Computed values

Q: What does PET-OMat-S (machine-learned potential) give for GaInP2 [No. 156]?
A: The cell volume per atom is 23.6 Å³/atom.

Task: estimate the r²SCAN result for Th2PaPd5 [No. 38].
Answer: formation energy per atom -0.78 eV per atom

Q: What does r²SCAN give for ScVGe [No. 139]?
A: The ρ_calc is 5.48 g/cm³, the cohesive energy per atom is 4.85 eV per atom and the total DOS at the Fermi energy is 0.643 per eV per atom.

Q: What does r²SCAN+U give for CsPbMoF6 [No. 216]?
A: The ρ_calc is 4.96 g/cm³.

In experiments on SnO2 (P42/mnm), the shear modulus is 101 GPa (single crystal, Voigt-Reuss-Hill average of ultrasonic elastic constants), the Young's modulus is 263 GPa (298 K), the C11 is 261.7 GPa (cassiterite (rutile structure), 298 K), the C12 is 177.2 GPa (single crystal), the C13 is 156 GPa (single crystal, ultrasonic pulse superposition) and the C33 is 449.6 GPa (single crystal).
Task: estimate the PBEsol result for cassiterite (SnO2).
Answer: Voigt–Reuss–Hill shear modulus 87.07 GPa, polycrystalline Young's modulus (Hill) 226.6 GPa, c11 227.9 GPa, c12 161.6 GPa, c13 142.6 GPa and c33 402.1 GPa

Task: estimate the r²SCAN result for Li2IrAs [No. 216].
Answer: magnetization M 0.00 μB/atom

Task: estimate the PBE result for Cu3PO4F3 [No. 146].
Answer: DOS near EF (about ±0.4 eV) 0.508 states/eV per atom

Q: What does PBEsol give for TaVC2 [R3m] (on the lattice of TaSiC2)?
A: The mean distance to the closest neighbouring atom is 1.963 Å and the mean bond length between the V site and its 4 nearest neighbours is 1.932 Å.

Experiment gives unstrained SiO2 (P42/mnm) an optical gap of 8.75 eV (single crystal, 290 K, optical absorption threshold).
Q: What does PBE0@PBE give for SiO2 [No. 180] (+3% (0001) biaxial strain, out-of-plane dimension fixed)?
A: The calculated smallest direct gap is 8.187 eV.

Q: What does r²SCAN+U give for Ni3IrO6 [R3]?
A: The formation energy per atom is -1.07 eV per atom.

Task: estimate the r²SCAN result for HgZnTe2 [No. 160].
Answer: clamped-ion dielectric permittivity ε(∞) 10.65

Task: estimate the LAK result for SnGe3Te4 [No. 12] (remark: doubtful: it includes the strain energy of another functional's geometry).
Answer: formation energy per atom 0.07 eV per atom

Q: What does r²SCAN+SOC give for InAl2N3 [No. 156]?
A: The average electron effective mass is 0.23 mₑ.

Q: What does diffusion Monte Carlo on cohesion (with LDA's fixed nodes, against r²SCAN+rVV10) give for CaAs2O6 [No. 162]?
A: The ΔE_coh (DMC − DFT) is -0.08 eV per atom.

Task: estimate the PBE result for F–Si(O)–O–Si(CH2)–CH3 dimers at +1% strain.
Answer: destabilisation due to strain and steric congestion 1.73 eV per dimer and ionization potential (IP) 4.83 eV

Task: estimate the HSE06 result for BaSrMo2O8 [P-3m1].
Answer: cell volume per atom 20.2 Å³/atom

Q: What does HSE06 give for ZnCN2 [No. 122]?
A: The calculated smallest direct gap is 5.34 eV.

Task: estimate the PBEsol result for AgAlO2 [Pna21] (remark: doubtful).
Answer: low-frequency dielectric constant 9.7

Task: estimate the optB88-vdW result for La6AlInN2 [Fm-3m].
Answer: DOS near EF (about ±0.4 eV) 0.533 states/eV per atom

Task: estimate the r²SCAN result for Pd5TlAs [No. 123].
Answer: cell volume per atom 16.5 Å³/atom

Q: What does spin-polarised G0W0@r²SCAN (with PBEsol+U's spin-orbit coupling added) give for CrVO3 [R-3] (start: r²SCAN)?
A: The CBM spin splitting (G0W0+SOC, r²SCAN starting point) is 0.00 eV and the energy of the lowest unoccupied d level above the conduction band minimum (G0W0 on r2SCAN, with SOC) is 0.00 eV.

Task: estimate the r²SCAN+rVV10 result for Hg2CdZnS4 [R3m].
Answer: cell volume per atom 23.8 Å³/atom

Q: What does r²SCAN+rVV10 give for LaPtAu [No. 12]?
A: The ρ_calc is 13.07 g/cm³, the decomposition energy (negative if stable) is 22 meV per atom, the cohesive energy per atom is 5.71 eV per atom and the total DOS at the Fermi energy is 0.53 per eV per atom.

Q: What does r²SCAN+rVV10 give for YBrCl6 [No. 15]?
A: The calculated band gap Eg is 2.43 eV.

Task: estimate the HSE06 result for Cs2PtF6 [No. 164].
Answer: calculated band gap Eg 4.96 eV

Task: estimate the r²SCAN result for Zn3H2Cl4 [No. 84].
Answer: cell volume per atom 23.6 Å³/atom

Experimentally, AcCl3 (P63/m) has a density of 4.81 g/cm³ (printed as specific gravity).
Q: What does r²SCAN+rVV10 give for AcCl3 [No. 176]?
A: The ρ_calc is 4.84 g/cm³ and the cohesive energy per atom is 4.91 eV per atom.

Task: estimate the the Bethe-Salpeter equation (on r²SCAN's bands) result for TiGeF6 [No. 148].
Answer: lowest singlet exciton binding energy from the Bethe–Salpeter equation 1.015 eV, splitting between the lowest singlet and the lowest bright exciton 0.000 meV, total oscillator strength of the first bright excitonic transition 0.82 per nm³, polarization-maximized oscillator strength of the lowest bright excitonic transition 2.4 per nm³ and exciton singlet–triplet splitting 69.7 meV

Task: estimate the GLLB-SC result for cubic K3Bi (at a pressure of 1.5 GPa).
Answer: calculated band gap Eg 2.30 eV

Experiment gives PdH (Fm-3m) a superconducting temperature of 9 K (approximate, H/Pd about 1).
Task: estimate the isotropic Eliashberg theory in r²SCAN result for PdH [No. 186].
Answer: Tc (iso. Eliashberg, r2SCAN) 1.8 K

Q: What does rVV10 give for a sheet of AlIn3Se4 [No. 1] (1 layer thick)?
A: The cleaving energy is 0.41 J m⁻².

Experiment gives GeTe (R3m) a highest zone-centre phonon of 123 cm⁻¹ (rhombohedral, A1 mode, Raman).
Q: What does PBEsol give for rhombohedral GeTe (remark: without LO-TO splitting)?
A: The ω_max(Γ) is 119 cm^-1.